Computed values

Ag3K3As2 (R-3m, No. 166)
functional: r²SCAN+rVV10
volume: 26.9 Å³/atom
experiment: volume = 27.64 Å³/atom (diffraction)

GaAl3N4 (P-4m2), +3% uniaxial strain along [001], other dimensions held
functional: HSE06@PBE
computed smallest direct gap: 4.433 eV
experiment: Al0.75Ga0.25N (alloy, wurtzite, P63mc): band gap = 5.25 eV (film, 300 K, deep-UV photoluminescence)

BeYC2 (Pbam, No. 55)
functional: r2SCAN meta-GGA
formation energy: -0.24 eV/atom

TlV(SO4)2 (C2/m)
functional: r2SCAN meta-GGA
density: 4.26 g/cm³
energy above competing phases: 7 meV/atom
cohesive energy: 4.66 eV/atom

Ni2PaBC2 (I4mm, No. 107)
functional: r2SCAN meta-GGA
volume: 10.5 Å³/atom

NbVN2 (P-6m2)
functional: SevenNet-l3i5 (machine-learned potential)
formation energy: -0.93 eV/atom

Pd2CuGa (Cmcm)
functional: r2SCAN meta-GGA
density: 10.50 g/cm³
energy above competing phases: -14 meV/atom
cohesive energy: 4.23 eV/atom
states at Fermi level: 0.23 per eV per atom

PtLi (P-6m2, No. 187)
functional: PET-OMat-S (machine-learned potential)
remark: without LO-TO splitting
highest zone-center phonon frequency: 415 cm-1

CrLaLi3N3 (P-31m, No. 162)
functional: r2SCAN meta-GGA
volume: 11.3 Å³/atom

rocksalt strontium monoselenide, +6.75% shear deformation between [001] and [110]
functional: GGA-PBEsol
computed smallest direct gap: 2.467 eV
experiment: unstrained SrSe (NaCl type, Fm-3m): smallest direct gap = 4.47 eV (single crystal, 2 K, direct gap at X point)

gallium monoarsenide (GaAs), (110)-cut slab, approx. thickness 8 Å, P instead of the outermost As
functional: GGA-PBEsol
computed smallest direct gap: 1.331 eV

CdTi2 (I4/mmm, No. 139), (001) plane strained biaxially by +1.6%, remaining dimensions unchanged
functional: MACE-MPA-0 (machine-learned potential)
remark: without LO-TO splitting
highest zone-center phonon frequency: 260 cm-1

BAs grown at 900 °C (anion share 0.5) with Be at a doping level of 10^19.15 cm⁻³
functional: HSE06 (33% exact exchange in cubic BN) defect energies in mass action
log10 of the holes per cm³: 19.15
supersaturation: 0.0594 eV

magnesium tetrahydridoborate (Mg(BH4)2) (P-3m1, No. 164)
functional: r²SCAN+rVV10
density: 0.91 g/cm³
energy above competing phases: 111 meV/atom
cohesive energy: 3.15 eV/atom
experiment: Mg(BH4)2 (γ, Ia-3d): density = 0.55 g/cm³

monoclinic barium bismuth oxide (C2/m, No. 12)
functional: HSE06 hybrid DFT
computed least direct gap: 1.77 eV

Rb2NaYSb2 (P-4m2)
functional: r²SCAN+rVV10
formation energy: -0.83 eV/atom